Computed values

With r²SCAN, we obtain for HfGe3O8 (P2, monoclinic) a volume of 10 Å³/atom.
Calculations on GaCuSiSe4 (I-4, tetragonal) with r²SCAN yield a volume of 23 Å³/atom.
Calculations on a random substitutional alloy of HfS2.25Se0.75 (P21/m, monoclinic) with r2SCAN+rVV10 yield a volume of 21 Å³/atom.
Calculations on ordered Ga0.25Al0.75P (P3m1, trigonal) with PET-MAD-S 1.6 (machine-learned potential) yield a volume of 21 Å³/atom.
With r²SCAN, we obtain for SrSiVBiO8 (P3) a volume of 13 Å³/atom.
Calculations on La5SiTe4 (I4/m, tetragonal) with r2SCAN+rVV10 yield a volume of 33 Å³/atom.
With r²SCAN, we obtain for GaNiZr (P63/mmc, hexagonal) a volume of 16 Å³/atom.
Calculations on KFeAlH6 (P312) with r²SCAN yield a volume of 10 Å³/atom.
With PET-MAD-S 1.6 (machine-learned potential), we obtain for Zn5Ta (P-62m, hexagonal) a volume of 15 Å³/atom.
With r²SCAN, we obtain for Au6Ba2Ge (P-3m1, trigonal) a volume of 23 Å³/atom.
Calculations on W6SnPb (F4132) (2 + 2 superlattice) with PET-OMAD-S (machine-learned potential) yield a volume of 17 Å³/atom.
With r2SCAN+rVV10, we obtain for C6H18Br4N2Po (Cc, monoclinic) a volume of 12 Å³/atom.
With r²SCAN, we obtain for bismuth sulfide (R-3m, rhombohedral) a volume of 27 Å³/atom. In the lab, Bi2S3 (Pnma) shows a volume of 25.11 Å³/atom (diffraction).
Calculations on Y3CdN (Pmmm, orthorhombic) with r²SCAN yield a volume of 23 Å³/atom.
With r²SCAN, we obtain for Pr8B7Cl7 (P-1, triclinic) a volume of 21 Å³/atom. Experimentally, it has a volume of 20.08 Å³/atom (diffraction).
Calculations on RhMoP (P-62m, hexagonal) with r²SCAN yield a volume of 14 Å³/atom.
With r²SCAN, we obtain for BeBiF5 (C2/c, monoclinic) a volume of 16 Å³/atom.
Calculations on SnMo2S6 (P-3m1, trigonal) with r2SCAN+rVV10 yield a volume of 20 Å³/atom.
With PET-OMat-S (machine-learned potential), we obtain for SbTe (I4/mmm, tetragonal) a volume of 33 Å³/atom.
Calculations on Mn2SrGe (I4/mmm, tetragonal) with r²SCAN yield a volume of 22 Å³/atom.
With r2SCAN+rVV10, we obtain for C17H9ClN2O2 (P-1, triclinic) a volume of 10 Å³/atom.
Calculations on LaY2In2 (P4/mbm) with r²SCAN yield a volume of 30 Å³/atom.
With r²SCAN, we obtain for Nb3AuZn (I4mm) a volume of 17 Å³/atom.
Calculations on SrLaCo (Cmcm) with HSE yield a volume of 34 Å³/atom.
Calculations on boron sulfide-I with PET-OMATPES (a learned potential that was trained on r2SCAN), at its own relaxed structure and not DFT's yield a volume of 21 Å³/atom. As measured, it has a volume of 20.04 Å³/atom (diffraction).
With PET-MAD-S 1.6 (machine-learned potential), we obtain for AgNb5 (Cmmm, orthorhombic) a volume of 18 Å³/atom.
Calculations on Ti4AlC2Te (P-6m2) with OFR2 yield a volume of 14 Å³/atom.
With BLYP, we obtain for Pb3MgS3Se (R3m, rhombohedral) a volume of 27 Å³/atom.
With r²SCAN, we obtain for Th2C2As (C2/c, monoclinic) a volume of 20 Å³/atom.
With r²SCAN, we obtain for Mg4CuO5 (I4/mmm, tetragonal) a volume of 9 Å³/atom.
Calculations on VTl2RbBr6 (R-3, rhombohedral) with r2SCAN+U+rVV10 yield a volume of 34 Å³/atom.
With AM05, we obtain for cuprous oxide (Fm-3m, cubic) a volume of 11 Å³/atom. As measured, Cu2O (Pn-3m) has a volume of 12.96 Å³/atom (diffraction).